DFT results

compound  space group  theory  result  measured
Ag3HfF7  Cm  DFT (r2SCAN)  refractive indices for light polarised (at θ = 61° from z and φ = 0° from x) 1.686; refractive indices for light polarised (along b) 1.710; refractive indices for light polarised (along c) 1.723  -
TiP2S6  R3  DFT (r2SCAN)  refractive indices for light polarised (across c) 2.932; refractive indices for light polarised (along c) 2.290  -
O-form P2O5  -  DFT (r2SCAN)  refractive indices for light polarised (along a) 1.568; refractive indices for light polarised (along b) 1.579; refractive indices for light polarised (along c) 1.534  refractive index 1.545 (orthorhombic, at 589 nm, least principal value, metastable phase)
Ga2Te3  Imm2  r2SCAN and r2SCAN+rVV10  refractive indices for light polarised (along a) 3.122; refractive indices for light polarised (along b) 3.103; refractive indices for light polarised (along c) 3.098  -
Se2S  C2  DFT (r2SCAN)  refractive indices for light polarised (along b) 2.491; refractive indices for light polarised (along a) 2.681; refractive indices for light polarised (along c) 3.344  -
AgCd2GaS4  Pmn21  DFT (r2SCAN)  refractive indices for light polarised (along a) 2.390; refractive indices for light polarised (along b) 2.376; refractive indices for light polarised (along c) 2.408  -
Ag2HfF6  P-62m  DFT (r2SCAN)  refractive indices for light polarised (across c) 1.727; refractive indices for light polarised (along c) 1.737  -
K3VO(CO3)(O2)2  Cm  DFT (r2SCAN)  refractive indices for light polarised (at θ = 47° from z and φ = 180° from x) 1.584; refractive indices for light polarised (along b) 1.594; refractive indices for light polarised (at θ = 43° from z and φ = 0° from x) 1.612  -
NaCu2NbS4  Ama2  DFT (r2SCAN)  refractive indices for light polarised (along a) 2.152; refractive indices for light polarised (along b) 2.052; refractive indices for light polarised (along c) 2.357  -
SrIn(BF4)F2  P1  r2SCAN and r2SCAN+rVV10  refractive indices for light polarised (at θ = 26° from z and φ = −96° from x) 1.520; refractive indices for light polarised (at θ = 66° from z and φ = 59° from x) 1.534; refractive indices for light polarised (at θ = 80° from z and φ = 153° from x) 1.569  -
ScGa3N4  Cm  DFT (r2SCAN)  refractive indices for light polarised (at θ = 50° from z and φ = 180° from x) 2.389; refractive indices for light polarised (along b) 2.399; refractive indices for light polarised (at θ = 40° from z and φ = 0° from x) 2.420  -
In2TeS2  I41md  r2SCAN and r2SCAN+rVV10  refractive indices for light polarised (across c) 2.372; refractive indices for light polarised (along c) 2.311  -
Y2Ti2O7  Cmc21  DFT (r2SCAN)  refractive indices for light polarised (along a) 2.218; refractive indices for light polarised (along b) 2.181; refractive indices for light polarised (along c) 2.178  Y2Ti2O7 (Fd-3m): refractive index 2.34 (quoted bulk value)
YAgSe2  P212121  DFT (r2SCAN)  refractive indices for light polarised (along a) 2.674; refractive indices for light polarised (along b) 2.802; refractive indices for light polarised (along c) 2.801  -
GaAl7N8  Cm  DFT (r2SCAN)  refractive indices for light polarised (along b) 2.067; refractive indices for light polarised (along a) 2.111  -
GaPOS3  P1  DFT (r2SCAN)  refractive indices for light polarised (at θ = 52° from z and φ = 171° from x) 1.941; refractive indices for light polarised (at θ = 71° from z and φ = 65° from x) 2.140; refractive indices for light polarised (at θ = 44° from z and φ = −45° from x) 2.211  -